Compound; Space group; System; Functional; Result; measured
gamma-InSe; R3m; sheet, 3 layers; MACE-MPA-0+D3(BJ) (machine-learned potential); cleavage energy Ecl 0.3 J/m2; -
Ag2HgI3Cl; P1; -; r2SCAN meta-GGA; V/N 36 Å^3/atom; -
Cs2CoSiO4; I-4, #82; -; r2SCAN meta-GGA; V/N 17 Å^3/atom; Cs2CoSiO4 (Cmc21): volume = 18.46 Å³/atom (diffraction)
beta-Y2Si2O7; C2/m; -; DFT-LDA; volumetric mass density 4.14 g/cm³; density = 4.02 g/cm³ (β, theoretical (X-ray) density)
Ra2NI; P-3m1, #164; -; r²SCAN+rVV10; net spin moment 0.0 μB per atom; -
La2CoRuO6; P21/c; -; r²SCAN+U; E_f -2.6 eV atom⁻¹; -
LaRh3B2; P6/mmm, #191; -; r²SCAN+rVV10; "volumetric mass density 9.60 g/cm³; signed distance to the hull of all other phases (positive above) 9 meV per atom; cohesive energy per atom 6.44 eV atom⁻¹; electronic density of states at the Fermi level N(EF) 0.48 per eV per atom"; -
SrWO3; Pm-3m; -; DFT (PBEsol); spin polarization of the current (negative for minority spin) 0.0 %; -